Calculated properties

NbWGeSi3 (#8) / PET-MAD-S 1.6 (machine-learned potential) / formation energy: -0.30 eV atom⁻¹
AcPaO4 (#166) / r2SCAN meta-GGA / formation energy: -3.96 eV atom⁻¹
Nb4ReRu3 (Im-3m) / r2SCAN meta-GGA / formation energy: -0.25 eV atom⁻¹
KThTa2N5 (#123) / r2SCAN meta-GGA / formation energy: -1.45 eV atom⁻¹
CaCoF4 (#88) / r2SCAN+U / formation energy: -3.29 eV atom⁻¹
K2SnH2S3 (#1) / r2SCAN+rVV10 / formation energy: -0.77 eV atom⁻¹
InSb / rSCAN (remark: doubtful: it includes the strain energy of another functional's geometry) / formation energy: -0.24 eV atom⁻¹ [experiment: formation enthalpy -30.5 kJ/mol]
mixed-valence perovskite CsAuI3 / DFT (PBE) / formation energy: -0.73 eV atom⁻¹
LaLu3Ir4 (#123) / r2SCAN meta-GGA / formation energy: -0.89 eV atom⁻¹
TaWAl6 (P4/mmm) / DFT-LDA / formation energy: -0.23 eV atom⁻¹
Mg3NF3 (#221) / r2SCAN meta-GGA / formation energy: -2.81 eV atom⁻¹
RbSnI3 (#161) / r2SCAN+rVV10 / formation energy: -0.99 eV atom⁻¹
Cs2Be2PtSe4 (#36) / r2SCAN+rVV10 / formation energy: -1.01 eV atom⁻¹
Pr4S5F2 (C2/m) / r2SCAN meta-GGA / formation energy: -2.78 eV atom⁻¹
Li7BaZn2 (#160) / r2SCAN meta-GGA / formation energy: -0.03 eV atom⁻¹
Hg2ZrF6 (#146) / r2SCAN meta-GGA / formation energy: -2.74 eV atom⁻¹
Li5SiN3 (#20) / DFT (PBE) / formation energy: -0.73 eV atom⁻¹
PbSn(BO3)2 (R-3) / r2SCAN meta-GGA / formation energy: -2.15 eV atom⁻¹
In3Bi2 (#164) / rev-vdW-DF2 / formation energy: 0.04 eV atom⁻¹
LiTi2Mo (#225) / r2SCAN meta-GGA / formation energy: 0.14 eV atom⁻¹
PtS (P42/mmc) / r2SCAN meta-GGA / formation energy: -0.55 eV atom⁻¹ [experiment: formation enthalpy -83.1 kJ/mol (cooperite (B17), 298 K)]
NaDyTi2O6 (P21/m) / r2SCAN meta-GGA / formation energy: -3.34 eV atom⁻¹
TiNi2Zn (#225) / r2SCAN meta-GGA / formation energy: -0.41 eV atom⁻¹
TlFeO2 (#122) / r2SCAN meta-GGA / formation energy: -1.32 eV atom⁻¹
LiAtCl6 (#148) / r2SCAN+rVV10 / formation energy: -0.86 eV atom⁻¹
Li2Tl(CN)3 (Cm) / r2SCAN meta-GGA / formation energy: -0.05 eV atom⁻¹
As2S (#11) / r2SCAN+rVV10 / formation energy: -0.04 eV atom⁻¹
Sb2O2ICl (#8) / r2SCAN+rVV10 / formation energy: -1.13 eV atom⁻¹
2H-BaMnO3 (P63/mmc) / AM05 (remark: doubtful: it includes the strain energy of another functional's geometry) / formation energy: -2.37 eV atom⁻¹
K2NbVO6 (Pm) / r2SCAN meta-GGA / formation energy: -2.61 eV atom⁻¹
Na3Fe2O2S2 (#15) / r2SCAN meta-GGA / formation energy: -1.38 eV atom⁻¹
Ta2CAs (#194) / r2SCAN meta-GGA / formation energy: -0.67 eV atom⁻¹